Calculated properties

Mn<sub>2</sub>Mo<sub>2</sub>O<sub>7</sub>F<sub>2</sub> (space group P2/m, No. 10) was studied in r2SCAN+U, where its V/N equals 13.9 Å³/atom.
Within PBE, InN (space group F-43m, No. 216) is found to have a V/N of 16.0 Å³/atom. When InN (P63mc) is measured, the volume is 15.39 Å³/atom (diffraction).
ReB<sub>3</sub> (space group P-6m2, No. 187) was studied in PBEsol with the coupling to phonons, where its linear specific heat coefficient equals 1.89 mJ/(mol K²).
InBN<sub>2</sub> (space group P-4m2, No. 115) (+0.5% biaxial strain parallel to (001)) was studied in PBE, where its ΔE vs. the undeformed cell equals 0.542 meV per atom and its ⟨σ<sub>∥</sub>⟩ (tension positive) equals 1.664 GPa.
GaN with 25% AlN, doped with 10^17 cm⁻³ Mg, grown at 1050 °C with anion share 1 was studied in VASP (PBEsol with hybrid band edges), where its acceptor energy level equals 0.702 eV.
Within PBE0, wurtzite AlN (at 10 GPa) is found to have a computed smallest direct gap of 6.706 eV. Experiment gives AlN (hexagonal, P63mc) at ambient pressure a band gap of 6.28 eV (0 K).
Ni4Zn (space group I4/m) (double counting: fixed, kelvin: 600) was studied in PBEsol+DMFT at 600 K with a fixed double counting, where its minimum of the magnetic-ion character at the VBM and at the CBM (DMFT, 0 if gapless or if the gap is set by a wide band) equals 0.0 %.
RuO4 (space group C2/c) (+1.5% biaxial strain in the (100) plane, other dimensions held) was studied in r2SCAN, where its computed band-gap energy equals 2.62 eV.
Cs2Ca3Br8 (space group R-3m) was studied in r2SCAN, where its crystallographic density D<sub>x</sub> equals 2.90 g cm⁻³, its energy relative to the most stable decomposition products equals 85 meV per atom and its cohesive energy equals 3.59 eV/atom.
SrCaIBr<sub>3</sub> (space group P2<sub>1</sub>/c, No. 14) was studied in r2SCAN+rVV10, where its static dielectric constant equals 8.1.
Within PBEsol, HfW<sub>2</sub>Si<sub>6</sub> (space group C222, No. 21) is found to have a computed band-gap energy of 0.00 eV.
Within r2SCAN, Ca6Bi2O9 (space group P2) is found to have a V/N of 15.6 Å³/atom.